Calculations on delafossite AgInO2 in R-3m (+0.5% biaxial strain in the (0001) plane) with SCAN yield an electron effective mass of 0.32 m_0.

Calculations on Ba3PbSe4 in Pm-3m, #221 with r2SCAN+rVV10 yield a DOS effective mass of electrons m_de of 0.85 m_0, a lightest principal electron mass of 0.22 m_0, an effective electron mass m_n* in the direction of largest mass of 0.22 m_0, a splitting between the lowest and next conduction bands at the conduction band minimum of 0.00 eV, a m*_DOS,h of 0.54 m_0 and a hole effective mass in the lightest direction of 0.40 m_0.

With r2SCAN, we obtain for LaZnPO in P4/nmm, #129 a V/N of 18.1 Å3/atom.

With PBEsol, we obtain for BAsO4 in I-4, #82 (constrained to the BPO4 lattice) an average nearest-neighbor distance of 1.506 angstrom and an average of the 4 shortest interatomic distances from the As site of 1.709 angstrom.

Calculations on AlTeBr in P6_3mc, #186 with at 0 K, r2SCAN+rVV10 yield a largest clamped electro-optic coefficient of 2.15 pm/V, a maximum clamped electro-optic figure of merit n³r of 21.0 pm/V and a maximum clamped electro-optic figure of merit n³r/ε (ε along the field) of 2.81 pm/V.

Calculations on Zr2NS2Cl in P-3m1 (temperature: 300) with Boltzmann equation in PET-MAD, on a structure that the potential relaxed and DFT didn't yield a relative coherence contribution to the lattice thermal conductivity at 300 K (BTE, machine-learned potential) of 1 %, a relative contribution of four-phonon processes to the scattering of heat-carrying modes at 300 K, from the Boltzmann transport equation with a machine-learned potential of 5 % and a Λ at κ_cum/κ_L = 0.5 (MLP-based phonon BTE, 300 K) of 42.1 nm.

With r2SCAN, we obtain for ordered YMg0.5Cd0.5 in Fm-3m, #225 a V/N of 26.8 Å3/atom.

With PBEsol, we obtain for minrecordite (CaZnC2O6) a lowest zone-center optical phonon frequency (negative if imaginary) of 127.9 cm-1, a lattice thermal conductivity (κ_xx + κ_yy + κ_zz)/3 at 300 K of 3.879 W/m·K, a lattice contribution to the thermal conductivity normal to the c axis at 300 K of 4.095 W/m·K, a c-axis lattice thermal conductivity at 300 K of 3.448 W/m·K and a Tr(κ_L)/3 at 300 K with zero isotopic mass variance of 3.902 W/m·K.

With r2SCAN, we obtain for Ir3Zn2Ge in P-3m1, #164 a magnetization M of 0.00 μB per atom.

With r2SCAN, we obtain for Na3BSeS2 in C2/c, #15 a calculated band gap of 2.80 eV.

With vdW-DF, we obtain for Ga2AlP2As in Cm a hole effective mass m_h* harmonically averaged over directions of 0.204 m_0.

In experiments on AgCl (Fm-3m) at ambient pressure, the smallest direct gap is 5.15 eV (single crystal, direct transition at zone centre). With r2SCAN, we obtain for rock-salt AgCl in Fm-3m, #225 (P = 6 GPa) a calculated smallest direct gap of 3.886 eV.

With r2SCAN, we obtain for TaRuP in P-62m, #189 (remark: the magnetic order is undecided) a site magnetic moment (max.) of 0.13 μ_B, a μ_0M of 0.08 T, an abs((N_↑ − N_↓)/(N_↑ + N_↓)) at E_F of 3 % and an energy advantage of parallel spin alignment over the best alternative arrangement of 2 meV per magnetic atom.

With r2SCAN, we obtain for K2H2TeO5 in C2/m, #12 a formation enthalpy of -1.38 eV per atom.

Calculations on AgCu2Sb in P-6m2, #187 with r2SCAN yield a N(E) within ~0.2 eV of E_F of 0.444 states/eV per atom, an average electron speed at the Fermi level of 8.568 10⁵ m/s, a direction-averaged Drude plasma frequency of 7.418 eV, an ω_p (basal plane) of 7.369 eV, a free-carrier plasma energy in the c direction of 7.514 eV and a directionally averaged resistivity–mean free path product of 8.475 10⁻¹⁶ Ω m².

With r2SCAN, we obtain for ScNiSn in Pnma, #62 an electrical resistivity of a square nanowire 8 nm wide at 300 K (r2SCAN) of 37.3 micro-ohm cm.

Experimentally, LiFe6Ge6 (hexagonal, P6/mmm) has a density of 7.21 g/cm³ (directly measured, not X-ray density). With r2SCAN, we obtain for LiFe6Ge6 in P6/mmm a density of 7.31 g/cc, a formation energy ΔE_cp relative to the most competing phases of 2 meV/atom, a cohesion energy of 4.16 eV per atom and an electronic density of states at the Fermi level N(E_F) of 0.41 per eV per atom.

Calculations on GaSbO4 in I41md with r2SCAN+rVV10 yield a calculated Kane parameter E_p for the transition across the lowest direct bandgap of 0.00 eV.

Calculations on the LuPt(211) surface in Pm-3m, #221 with r2SCAN+rVV10 yield a surface energy σ of 1.61 J m-2.

Calculations on a sheet of ScSbSeTe2 in R3m (1 layer) with vdW-DF-C09 yield an energy of cleavage of 0.55 J m-2.

Calculations on GaS in R3m, #160 with r2SCAN yield a magnetization M of 0.00 μB per atom.

With PBEsol, we obtain for wurtzite CdS in P63mc (+1.5% biaxial strain in the (0001) plane) a strain perpendicular to the (0001) plane of -1.441 %.

When unstrained RbH (Fm-3m) is measured, the optical gap is 4.91 eV (at an unstated temperature, by optical transmission). With revPBE+D3(BJ), we obtain for RbH in Fm-3m, #225 (constrained to the CsH lattice) a calculated smallest direct gap of 3.174 eV.

With HSE06, we obtain for SrSiOS2 in P2_1, #4 a calculated band gap of 5.05 eV.